DFT results

Formula, Space group, Case, experiment, Theory, Remark, Result
As3ScY2, I4/mmm, -, -, HSE, -, theoretical VBM–CBM gap 0.00 eV
BaCuSn3, I4mm, -, -, r²SCAN, -, product of resistivity and electron mean free path along the c direction 81.14 10⁻¹⁶ Ω m²
HBO2, P212121, -, "HBO2 (P21/c): volume = 8.79 Å³/atom (183 K, diffraction)", the RPA on the volume (on r²SCAN's orbitals), -, V_RPA 7.01 Å³/atom
FeCo2NiN, P4/mmm, -, -, r²SCAN with spin–orbit coupling, -, mL(Ni) with spins along the a direction 0.057 μ_B; mL(N) with spins along the a direction 0.002 μ_B
GaMgNd (10-10), P-62m, Mg termination above GaMgNd, -, r²SCAN, -, E_vac − EF 3.40 eV
AlGa3Mo (10-11), R-3m, -, -, r²SCAN, "on (10−11), next to Mo", r2SCAN E_act for surface dissociation of CH4 (gas-phase initial state) 1.06 eV; ETS for CH4 dissociation in r2SCAN 1.06 eV
K2InCl5·H2O, Pnma, -, -, r²SCAN, -, me* (DOS) 0.54 mₑ; effective density of states for electrons at T = 300 K 1e+19 cm⁻³; gap to the next-higher conduction band 0.45 eV; valence-band hole effective mass 12 mₑ; hole density-of-states effective mass 10 mₑ; valence-band effective DOS at 300 K 8.1e+20 cm⁻³
GeO4Ti, Cmmm, substitutional Al impurity at the Ti site, -, r²SCAN with HSE06 band edges, further charges may be stable, photoluminescence linewidth at 300 K for recombination of a conduction-band electron with the defect in charge state 0 0.65 eV